When cadmium oxide (CdO) (P3m1) is calculated with r²SCAN, the atomic volume is 16 Å³ per atom. Measurements on CdO (Fm-3m) find a volume of 12.94 Å³/atom (diffraction).

When Sc₂AgGa₃ (Fmmm) is calculated with r²SCAN, the unscreened plasma frequency is 3.66 eV, the r.m.s. Fermi speed is 4.19 ×10⁵ m/s, the ρ_0 × λ is 17.0 ×10⁻¹⁶ Ω m², the ω_p,min is 2.72 eV, the maximum plasma frequency is 4.33 eV and the ρλ product along the best axis is 12.7 ×10⁻¹⁶ Ω m².

When Gd₆CoTe₂ (P6̄2m) is calculated with r2SCAN+rVV10, the mass per unit volume is 8.61 g/cc.

We ran r2SCAN+rVV10 on AuSb₅ (C2/m) and found that its single-crystal elastic constant C46 is -0.6 GPa.

When Fe₂As₃S (Pm) is calculated with r²SCAN, the single-crystal elastic constant C11 is 288 GPa, the single-crystal elastic constant C12 is 107 GPa, the single-crystal elastic constant C13 is 58.7 GPa, the single-crystal elastic constant C22 is 142 GPa, the single-crystal elastic constant C23 is 29.9 GPa and the single-crystal elastic constant C33 is 344 GPa.

When Ca₂BiCrO₆ (Cmc2₁) (at 300 K) is calculated with r2SCAN+U, the isochoric heat capacity Cv is 2.26 MJ/(m³ K).

When Hf₄AuC₂N (R3̄m) is calculated with r²SCAN, the computed E_g (with SOC) is 0.00 eV.

When In8SnSi7O28 (Cm) is calculated with r2SCANh, the computed E_g (with SOC) is 4.22 eV, the mass per unit volume is 5.19 g/cc and the decomposition energy (negative if stable) is 36 meV atom⁻¹.